First-principles data

Compound & Space group & System & observed & Method & Remark & Result \\
\hline
aluminum arsenide (AlAs) & - & - & linear thermal expansion coefficient 5.2 10⁻⁶/K (300 K), Grüneisen parameter 0.66 (high-temperature value, thermal expansion), bulk modulus 77 GPa (zincblende), heat capacity 45.8 J/(mol K) (zincblende, single crystal) & first-order quasi-harmonic phonons in HSE06 (with r²SCAN's k-mesh correction) & - & coefficient of linear thermal expansion α$_{L}$ at 300 K, averaged over directions (HSE06 hybrid functional) 4.0 ppm/K; HSE06 mean CLTE, 300 K to 1000 K 4.8 ppm/K; thermodynamic Grüneisen parameter at 300 K calculated with the HSE06 hybrid functional 0.57; HSE06-calculated thermal pressure slope α$_{V}$·K$_{T}$ at 300 K 0.91 MPa/K; K$_{R}$ (300 K, HSE06) 74.2 GPa; HSE06 isobaric heat capacity at 300 K 44.0 J/(mol K) \\
palladium silver sulfide Pd$_{5}$AgS & P4/mmm, tetragonal & - & - & PBEsol+DMFT & - & electronic specific-heat coefficient γ 9.121 mJ/(mol K²) \\
Y$_{3}$Ni$_{3}$Sn intermetallic & Cmcm, orthorhombic & - & - & PBEsol+DMFT & - & electronic specific-heat coefficient γ 11.760 mJ/(mol K²) \\
BaMg$_{2}$PtZn intermetallic & I4mm, tetragonal & - & - & DFT (r2SCAN) & - & energy above the convex hull 53 meV atom⁻¹; E$_{coh}$ 3.02 eV per atom; N(E$_{F}$) 0.50 per eV per atom; γ$_{bare}$ 5.85 mJ/(mol K²); crystal density 6.11 g/cc; heat of formation with spin-orbit effects included -0.479 eV per atom \\
yttrium palladium boride Y$_{2}$Pd$_{6}$B & R$\bar{3}$m, rhombohedral & (0001)-oriented surface, thickness t = 9.3 Å & - & PBEsol+DMFT & - & electronic specific-heat coefficient γ 11.781 mJ/(mol K²) \\
molybdenum gallium germanide Mo$_{6}$GaGe & Pm$\bar{3}$, cubic & - & - & DFT (r2SCAN) & - & energy above the convex hull 0.0 meV atom⁻¹; E$_{coh}$ 5.24 eV per atom; N(E$_{F}$) 0.50 per eV per atom; γ$_{bare}$ 9.36 mJ/(mol K²); crystal density 9.91 g/cc \\
TaNiSi & F-43m & - & - & PBEsol+DMFT & - & electronic specific-heat coefficient γ 5.292 mJ/(mol K²) \\
Zr$_{4}$RhPd intermetallic & P4/mmm, tetragonal & - & - & DFT (r2SCAN) & - & energy above the convex hull 3 meV atom⁻¹; E$_{coh}$ 5.92 eV per atom; N(E$_{F}$) 0.76 per eV per atom; γ$_{bare}$ 10.74 mJ/(mol K²); crystal density 8.08 g/cc \\
magnesium titanium oxide Mg$_{6}$TiO$_{8}$ & Fm$\bar{3}$m, cubic & - & - & DFT (r2SCAN) & - & isochoric molar heat capacity at 50 K 10 J/(mol K); isochoric molar heat capacity at 100 K 68 J/(mol K); isochoric molar heat capacity at 200 K 202 J/(mol K); isochoric molar heat capacity at 298 K 274 J/(mol K); isochoric molar heat capacity at 600 K 345 J/(mol K); isochoric molar heat capacity at 1000 K 363 J/(mol K) \\
Ca2BiVO6 & Cmc21 & - & - & DFT (r2SCAN) & - & S$_{vib}$ at 50 K 19 J/(mol K); S$_{vib}$ at 100 K 62 J/(mol K); S$_{vib}$ at 200 K 150 J/(mol K); S$_{vib}$ at 298 K 221 J/(mol K); S$_{vib}$ at 600 K 373 J/(mol K); S$_{vib}$ at 1000 K 494 J/(mol K) \\
barium zirconium molybdenum oxide Ba$_{3}$Zr$_{2}$MoO$_{9}$ & C2/m, monoclinic & - & - & r²SCAN+U & - & isochoric molar heat capacity at 50 K 64 J/(mol K); isochoric molar heat capacity at 100 K 156 J/(mol K); isochoric molar heat capacity at 200 K 262 J/(mol K); isochoric molar heat capacity at 298 K 309 J/(mol K); isochoric molar heat capacity at 600 K 354 J/(mol K); isochoric molar heat capacity at 1000 K 366 J/(mol K) \\
H & Pa-3 & - & - & r²SCAN+rVV10 & At 298 K the displacement of H is too large for harmonic theory to hold & S$_{vib}$ at 50 K 0.24 k_B per atom; S$_{vib}$ at 100 K 1.05 k_B per atom; S$_{vib}$ at 200 K 2.43 k_B per atom; S$_{vib}$ at 298 K 3.36 k_B per atom; S$_{vib}$ at 600 K 5.05 k_B per atom; S$_{vib}$ at 1000 K 6.33 k_B per atom \\
NbNiSe3 & P21/m & - & - & r²SCAN+rVV10 & - & energy above the convex hull 113 meV atom⁻¹; E$_{coh}$ 4.62 eV per atom; N(E$_{F}$) 0.43 per eV per atom; γ$_{bare}$ 5.10 mJ/(mol K²); crystal density 6.02 g/cc \\
Ag2Al2TeS3 & C2 & - & - & DFT (r2SCAN) & - & isochoric molar heat capacity at 50 K 65.6 J/(mol K); isochoric molar heat capacity at 100 K 112.0 J/(mol K); isochoric molar heat capacity at 200 K 160.8 J/(mol K); isochoric molar heat capacity at 298 K 179.2 J/(mol K); isochoric molar heat capacity at 600 K 193.6 J/(mol K); isochoric molar heat capacity at 1000 K 197.6 J/(mol K) \\
Mn$_{2}$Pd$_{3}$Cu intermetallic & Pmmm, orthorhombic & - & - & DFT (r2SCAN) & - & energy above the convex hull 0.0 meV atom⁻¹; E$_{coh}$ 4.20 eV per atom; N(E$_{F}$) 0.29 per eV per atom; γ$_{bare}$ 4.08 mJ/(mol K²); crystal density 9.57 g/cc \\
cesium copper oxide CsCuO$_{2}$ & Cmcm, orthorhombic & - & - & DFT (r2SCAN) & - & isochoric molar heat capacity at 50 K 30.4 J/(mol K); isochoric molar heat capacity at 100 K 48.0 J/(mol K); isochoric molar heat capacity at 200 K 68.0 J/(mol K); isochoric molar heat capacity at 298 K 80.4 J/(mol K); isochoric molar heat capacity at 600 K 93.6 J/(mol K); isochoric molar heat capacity at 1000 K 97.6 J/(mol K) \\
F$_{5}$KNaNbO & P4/nmm, tetragonal & - & - & DFT (r2SCAN) & - & S$_{vib}$ at 50 K 30.6 J/(mol K); S$_{vib}$ at 100 K 87.3 J/(mol K); S$_{vib}$ at 200 K 184.5 J/(mol K); S$_{vib}$ at 298 K 255.6 J/(mol K); S$_{vib}$ at 600 K 398.7 J/(mol K); S$_{vib}$ at 1000 K 509.4 J/(mol K) \\
nickel manganese nitride NiMn$_{2}$N$_{3}$ & Immm, orthorhombic & - & - & r²SCAN, harmonic & - & edge wavenumber ratio ν$_{high}$/ν$_{low}$ for the first gap in the r2SCAN lattice vibration spectrum (1 in the absence of a gap) 1; r2SCAN-calculated energy of zero-point motion 61.6 meV atom⁻¹; vibrational contribution to the entropy at 298 K using the r²SCAN functional 108.6 J/(mol K); r2SCAN harmonic volumetric specific heat at 298 K 3.73 MJ/(m³·K) \\
NiCu intermetallic & Cm, monoclinic & - & - & DFT (r2SCAN) & - & energy above the convex hull 65 meV atom⁻¹; E$_{coh}$ 4.21 eV per atom; N(E$_{F}$) 0.80 per eV per atom; γ$_{bare}$ 3.76 mJ/(mol K²); crystal density 9.28 g/cc \\
Zr6GaC4 & Cmcm & - & - & DFT (r2SCAN) & - & energy above the convex hull 0.0 meV atom⁻¹; E$_{coh}$ 7.05 eV per atom; N(E$_{F}$) 0.31 per eV per atom; γ$_{bare}$ 8.0 mJ/(mol K²); crystal density 6.59 g/cc \\
Co$_{2}$Pd$_{2}$Ni intermetallic & R3m, rhombohedral & (11$\bar{2}$0)-oriented surface, thickness t = 3.9 Å & - & PBEsol+DMFT & - & electronic specific-heat coefficient γ 168.20 mJ/(mol K²) \\
V2O3 & C2/c & - & V2O3 (R-3c): heat capacity 103.2 J/(mol K) (298 K) & r²SCAN+U, quasi-harmonic to first order, at constant pressure, with the electrons' part, if any & - & heat capacity at constant pressure at 300 K (r2SCAN+U) 93.5 J/(mol K) \\
Y2Rh3CuGe4 & P-4m2 & - & - & DFT (r2SCAN) & - & energy above the convex hull 82 meV atom⁻¹; E$_{coh}$ 5.17 eV per atom; N(E$_{F}$) 0.55 per eV per atom; γ$_{bare}$ 13.0 mJ/(mol K²); crystal density 7.98 g/cc \\
amorphous Si43Y26Al24B7 oxynitride with 20% N & - & - & - & r²SCAN+rVV10 & a learned potential made the glass & S$_{vib}$(300 K) 1.82 k_B per atom; energy of zero-point motion 93.3 meV atom⁻¹ \\
WPd$_{3}$Cu$_{2}$ intermetallic & P4/mmm, tetragonal & - & - & PBEsol+DMFT & - & electronic specific-heat coefficient γ 8.778 mJ/(mol K²) \\
BaCaPd$_{2}$ intermetallic & R$\bar{3}$m, rhombohedral & - & - & DFT (r2SCAN) & - & energy above the convex hull 93 meV atom⁻¹; E$_{coh}$ 3.62 eV per atom; N(E$_{F}$) 0.23 per eV per atom; γ$_{bare}$ 2.16 mJ/(mol K²); crystal density 5.82 g/cc \\
magnesium nickel oxide Mg$_{2}$Ni$_{3}$O$_{8}$ & C2/m, monoclinic & - & - & r²SCAN+U, harmonic & - & vibrational entropy at 298 K (r2SCAN+U) 172 J/(mol K); min ω$_{ph}$(q) over cell-doubling q (r2SCAN+U, < 0 if imaginary) 44 cm-1; high-to-low edge ratio of the lowest vibrational band gap in r2SCAN with a Hubbard U correction (1 if no gap exists) 1; r2SCAN+U maximum zone-center phonon frequency without the nonanalytic correction 698 cm-1; imaginary soft-mode frequency from r2SCAN with a Hubbard U correction (most negative value, 0 if none) 0 cm-1; lowest optical phonon frequency at Γ from r2SCAN+U (negative if imaginary) 244 cm-1 \\
strontium bismuth telluride Sr$_{8}$Bi$_{5}$Te & I$\bar{4}$, tetragonal & - & - & r²SCAN+rVV10 & - & energy above the convex hull 11 meV atom⁻¹; E$_{coh}$ 3.45 eV per atom; N(E$_{F}$) 0.51 per eV per atom; γ$_{bare}$ 16.8 mJ/(mol K²); crystal density 6.08 g/cc; heat of formation with spin-orbit effects included -1.256 eV per atom \\
CaSn$_{3}$ intermetallic & P4mm, tetragonal & - & CaSn3 (Pm-3m): density 6.01 g/cm³ (273 K), formation enthalpy -179.9 kJ/mol (powder, 298 K, experimental value quoted from Kubaschewski and Villa) & DFT (r2SCAN) & - & energy above the convex hull 49 meV atom⁻¹; E$_{coh}$ 3.33 eV per atom; N(E$_{F}$) 0.22 per eV per atom; γ$_{bare}$ 2.08 mJ/(mol K²); crystal density 6.11 g/cc; heat of formation with spin-orbit effects included -0.360 eV per atom \\
magnesium metal (Mg) & P6$_{3}$/mmc, hexagonal & - & Mg (HCP, P63/mmc): density 1.74 g/cm³ (298 K); Mg (hcp, P63/mmc): cohesive energy 1.5 eV per atom (298 K); Mg (hex, P63/mmc): Sommerfeld coefficient 1.3 mJ/(mol K²) & DFT (r2SCAN) & - & energy above the convex hull 14 meV atom⁻¹; E$_{coh}$ 1.70 eV per atom; N(E$_{F}$) 0.44 per eV per atom; γ$_{bare}$ 1.03 mJ/(mol K²); crystal density 1.78 g/cc \\
calcium lead ruthenium oxide CaPb$_{2}$RuO$_{6}$ & R$\bar{3}$, rhombohedral & - & - & DFT (r2SCAN) & - & energy above the convex hull 36 meV atom⁻¹; E$_{coh}$ 4.70 eV per atom; N(E$_{F}$) 0.20 per eV per atom; γ$_{bare}$ 4.7 mJ/(mol K²); crystal density 7.85 g/cc; heat of formation with spin-orbit effects included -1.534 eV per atom \\
MnTa4S8 & P63/mmc & - & - & DFT (r2SCAN) & - & S$_{vib}$ at 50 K 27 J/(mol K); S$_{vib}$ at 100 K 94 J/(mol K); S$_{vib}$ at 200 K 229 J/(mol K); S$_{vib}$ at 298 K 335 J/(mol K); S$_{vib}$ at 600 K 547 J/(mol K); S$_{vib}$ at 1000 K 710 J/(mol K) \\